First-principles data

compound; space group; system; functional; remark; result
Ba2Bi2Sn3; C2/m, monoclinic; -; r2SCAN+rVV10; -; "colour CIELAB (L*) 80; colour CIELAB (a*) 1; colour CIELAB (b*) 0.00; colour CIELAB (C*) 1"
nickel pyrovanadate; P21/c, monoclinic; calculated at 600 K; r2SCAN+U; -; "cubic forces at classical thermal displacements percent of harmonic 21; four phonon percent of heat carrying phonons scattering 7; tunnelling percent of conductivity 16"
amorphous FeCoP (atomic ratio Fe:Co:P = 54:23:23); -; -; r²SCAN; a learned potential made the glass; density 7.32 g/cm³
Ti3C2N; P-3m1; (01-12) surface, sites: 1; RPA, on RPBE's structures; -; adsorption energy of H in the RPA -0.08 eV
spinel CuInS4Sn; Imma, orthorhombic; -; r2SCAN shifted to the HSE06 gap; -; "calculated onset above band gap 0.19 eV; onset of direct absorption at 10 per μm 2.11 eV; direct absorption at 589 nm 10 per μm; efficiency of an ideal solar cell 0.5 μm thick by direct absorption 26.6 %"
BeZnB; F-43m; -; r2SCAN+SOC; -; volume 10.0 Å³/atom
Sr2Mg3; Fdd2; -; r²SCAN; -; "shear modulus 10.0 GPa; Young's modulus 26.2 GPa; Poisson ratio 0.31; density 2.33 g/cm³; hydrostatic bulk modulus 22.4 GPa; universal anisotropy index 0.53"
Cu2GaInS4; I-4, tetragonal; calculated at 300 K; r²SCAN; -; "lattice thermal conductivity within one 100 nm grain (a) 3.3 W/(m K); lattice thermal conductivity within one 100 nm grain (b) 3.3 W/(m K); lattice thermal conductivity within one 100 nm grain (c) 3.1 W/(m K)"
AlBO4Zn; I-4, tetragonal; -; GGA-PBEsol; -; "lowest optical phonon at the zone centre (negative if imaginary) 180.3 cm⁻¹; mean electronic relative permittivity 3.184; long-wavelength refractive index (mean over directions) 1.784; birefringence (extraordinary less ordinary index) -0.005"
Ce3O9Th2; Cm, monoclinic; -; r2SCAN+U; One compound that might be among its lowest competing phases, Ce16O27 (from the Materials Project, space group P1, with 86 atoms in its primitive cell), went uncalculated, so the energy above the hull may be too low; energy above hull 19 meV/atom
TaMo5; Cmmm; -; r²SCAN; -; "plasma frequency 7.29 eV; rms Fermi velocity 8.46 ×10⁵ m/s; resistivity times mean free path 8.27 ×10⁻¹⁶ Ω m²; lowest plasma frequency 7.16 eV; highest plasma frequency 7.37 eV; resistivity times mean free path along best axis 7.87 ×10⁻¹⁶ Ω m²"
Ga3PtSr2; Pmm2, orthorhombic; -; r²SCAN; -; "daylight through a 10 nm film 42 %; width of hyperbolic range 0.11 eV; mean interband ε2 from 800 to 2500 nm 27"